Calculated properties

compound	symmetry	method	remark	result	experiment
MnVO(PO4)	P-1	r2SCAN+U	-	antiferromagnetic transition temperature 63 K; mean-field ordering temperature 135 K; asymptotic Curie temperature -96 K; energy span of the magnon dispersion 31 meV; fastest spin-wave speed 6.7 km/s; lowest magnon propagation speed 1.8 km/s	-
NaCuCo2Cl6	C2/c	r2SCAN+U+rVV10	-	antiferromagnetic transition temperature 20 K; mean-field ordering temperature 41 K; asymptotic Curie temperature -40 K; energy span of the magnon dispersion 7.2 meV; fastest spin-wave speed 3.5 km/s; lowest magnon propagation speed 1.9 km/s	-
NiRhNbO6	#102	DFT (r2SCAN)	-	antiferromagnetic transition temperature 270 K; mean-field ordering temperature 346 K; energy span of the magnon dispersion 155 meV; fastest spin-wave speed 34 km/s; lowest magnon propagation speed 24 km/s	-
SrAg2RuF8	#10	DFT (r2SCAN)	-	antiferromagnetic transition temperature 3.3 K; mean-field ordering temperature 6.1 K; asymptotic Curie temperature -1.9 K; energy span of the magnon dispersion 2.2 meV; fastest spin-wave speed 1.2 km/s; lowest magnon propagation speed 0.20 km/s	-
Ba2YCoO5	P21	DFT (r2SCAN)	-	antiferromagnetic transition temperature 70 K; mean-field ordering temperature 293 K; asymptotic Curie temperature -279 K; energy span of the magnon dispersion 41 meV; fastest spin-wave speed 21 km/s; lowest magnon propagation speed 3.5 km/s	-
KMn(SeO4)2	#2	DFT (r2SCAN)	-	antiferromagnetic transition temperature 6.1 K; mean-field ordering temperature 13 K; asymptotic Curie temperature -1.5 K; energy span of the magnon dispersion 2.5 meV; fastest spin-wave speed 0.82 km/s	-
Li4CuTaO6	#5	DFT (r2SCAN)	-	antiferromagnetic transition temperature 39 K; mean-field ordering temperature 50 K; asymptotic Curie temperature 14 K; energy span of the magnon dispersion 17 meV; fastest spin-wave speed 4.7 km/s; lowest magnon propagation speed 2.4 km/s	-
Bi2CoTiO6	P21/c	r2SCAN+U	-	antiferromagnetic transition temperature 7.6 K; mean-field ordering temperature 11 K; asymptotic Curie temperature -9.5 K; energy span of the magnon dispersion 2.1 meV; fastest spin-wave speed 1.4 km/s; lowest magnon propagation speed 1.1 km/s	-
NiVSe3	#40	DFT (r2SCAN)	-	antiferromagnetic transition temperature 158 K; mean-field ordering temperature 226 K; asymptotic Curie temperature 194 K; energy span of the magnon dispersion 209 meV	-
Na6FeBr2Cl6	#225	r2SCAN+U+rVV10	-	antiferromagnetic transition temperature 0.32 K; mean-field ordering temperature 0.74 K; asymptotic Curie temperature -1.9 K	-
ZnMnWO6	#102	r2SCAN+U	-	antiferromagnetic transition temperature 37 K; mean-field ordering temperature 48 K; asymptotic Curie temperature 8.6 K; energy span of the magnon dispersion 11 meV; fastest spin-wave speed 2.5 km/s	-
ilmenite-type sodium manganese trichloride	-	r2SCAN+U	-	antiferromagnetic transition temperature 9.2 K; mean-field ordering temperature 16 K; asymptotic Curie temperature 14 K; energy span of the magnon dispersion 3.3 meV; fastest spin-wave speed 0.19 km/s; lowest magnon propagation speed 0.14 km/s	Néel temperature = 6.5 K (single crystal), Curie-Weiss temperature = 0 K (ilmenite type, single crystal, Curie-Weiss fit above 60 K, magnetic susceptibility)
MnScInTe3	#63	DFT (r2SCAN)	-	antiferromagnetic transition temperature 116 K; mean-field ordering temperature 275 K; asymptotic Curie temperature -368 K; energy span of the magnon dispersion 35 meV; fastest spin-wave speed 22 km/s	-
MnMoTeO6	P21212	r2SCAN+U+rVV10	-	antiferromagnetic transition temperature 14 K; mean-field ordering temperature 36 K; asymptotic Curie temperature -43 K; energy span of the magnon dispersion 3.9 meV; fastest spin-wave speed 1.5 km/s; lowest magnon propagation speed 0.11 km/s	-
Tl2MoCl6	I4/mmm	r2SCAN+U+rVV10	-	antiferromagnetic transition temperature 13 K; mean-field ordering temperature 18 K; asymptotic Curie temperature -22 K; energy span of the magnon dispersion 5.2 meV; fastest spin-wave speed 4.0 km/s; lowest magnon propagation speed 2.3 km/s	-
CuMnVO4	#63	r2SCAN+U	-	antiferromagnetic transition temperature 20 K; mean-field ordering temperature 38 K; asymptotic Curie temperature -21 K; energy span of the magnon dispersion 4.1 meV; fastest spin-wave speed 1.4 km/s; lowest magnon propagation speed 0.63 km/s	Néel temperature = 20 K (for Mn, roughly, of the Mn moments, by magnetic susceptibility and heat capacity)
CrHfN	#129	DFT (r2SCAN)	The state that began with all its spins parallel has moments of quite other sizes, and lies 208 meV per spin above this order in r2SCAN, which is far less than in the model. So its spins don't follow the model, and none of these values can be relied on	antiferromagnetic transition temperature 810 K; mean-field ordering temperature 1630 K; asymptotic Curie temperature -2080 K; energy span of the magnon dispersion 454 meV; fastest spin-wave speed 93 km/s; lowest magnon propagation speed 66 km/s	-
K2ZnCoF6	#225	r2SCAN+U	-	antiferromagnetic transition temperature 2.2 K; mean-field ordering temperature 5.6 K; asymptotic Curie temperature -16 K	-
Mg5CoO6	#12	r2SCAN+U	-	antiferromagnetic transition temperature 2.3 K; mean-field ordering temperature 3.7 K; asymptotic Curie temperature -2.0 K; energy span of the magnon dispersion 0.78 meV; fastest spin-wave speed 0.46 km/s; lowest magnon propagation speed 0.14 km/s	-
CaMnSi2O6	#15	r2SCAN+U	-	antiferromagnetic transition temperature 8.6 K; mean-field ordering temperature 27 K; asymptotic Curie temperature -34 K; energy span of the magnon dispersion 3.2 meV; fastest spin-wave speed 1.2 km/s; lowest magnon propagation speed 0.38 km/s	-
Cs3PtO2	#58	r2SCAN+rVV10	-	antiferromagnetic transition temperature 3.1 K; mean-field ordering temperature 6.6 K; asymptotic Curie temperature 0.24 K; energy span of the magnon dispersion 4.2 meV; fastest spin-wave speed 2.1 km/s	-
Sr2AgMoO6	P21/c	DFT (r2SCAN)	-	antiferromagnetic transition temperature 63 K; mean-field ordering temperature 96 K; asymptotic Curie temperature -81 K; energy span of the magnon dispersion 56 meV; fastest spin-wave speed 50 km/s; lowest magnon propagation speed 15 km/s	-
CsTl2Mn3Cl9	R-3m	r2SCAN+U+rVV10	-	antiferromagnetic transition temperature 71 K; mean-field ordering temperature 139 K; asymptotic Curie temperature -151 K; energy span of the magnon dispersion 15 meV; fastest spin-wave speed 6.2 km/s; lowest magnon propagation speed 3.7 km/s	-
K2VBr4Cl2	#12	r2SCAN+U+rVV10	-	antiferromagnetic transition temperature 1.7 K; mean-field ordering temperature 3.9 K; asymptotic Curie temperature -3.7 K; energy span of the magnon dispersion 2.1 meV; fastest spin-wave speed 1.7 km/s	-
Cu2NiAsO6	#15	r2SCAN+U	-	antiferromagnetic transition temperature 36 K; mean-field ordering temperature 187 K; asymptotic Curie temperature -174 K	-
reppiaite (Mn5V2O8(OH)4)	-	r2SCAN+U	-	antiferromagnetic transition temperature 43 K; mean-field ordering temperature 148 K; asymptotic Curie temperature -107 K	Néel temperature = 57 K (reppiaite, canted antiferromagnetic order)
Li6V2O7	P-1	r2SCAN+U	-	antiferromagnetic transition temperature 21 K; mean-field ordering temperature 112 K; asymptotic Curie temperature -49 K; energy span of the magnon dispersion 55 meV; fastest spin-wave speed 16 km/s	-
TlSrLaCuO5	#99	DFT (r2SCAN)	-	antiferromagnetic transition temperature 249 K; mean-field ordering temperature 428 K; asymptotic Curie temperature -270 K; energy span of the magnon dispersion 506 meV; fastest spin-wave speed 160 km/s; lowest magnon propagation speed 34 km/s	-
Ti2Co3Ga2	#166	DFT (r2SCAN)	-	antiferromagnetic transition temperature 107 K	-
Cr3(P2O7)2	#2	r2SCAN+U	-	antiferromagnetic transition temperature 13 K; mean-field ordering temperature 29 K; asymptotic Curie temperature 20 K; energy span of the magnon dispersion 8.1 meV; fastest spin-wave speed 0.62 km/s; lowest magnon propagation speed 0.33 km/s	-
Fr2MnF4	#139	r2SCAN+U	-	antiferromagnetic transition temperature 26 K; mean-field ordering temperature 62 K; asymptotic Curie temperature -64 K; energy span of the magnon dispersion 6.4 meV; fastest spin-wave speed 3.0 km/s	-
FeWO4	Pbcn	r2SCAN+U	-	antiferromagnetic transition temperature 14 K; mean-field ordering temperature 26 K; asymptotic Curie temperature -33 K; energy span of the magnon dispersion 3.8 meV; fastest spin-wave speed 1.7 km/s; lowest magnon propagation speed 0.34 km/s	FeWO4 (wolframite, P2/c): Néel temperature = 76 K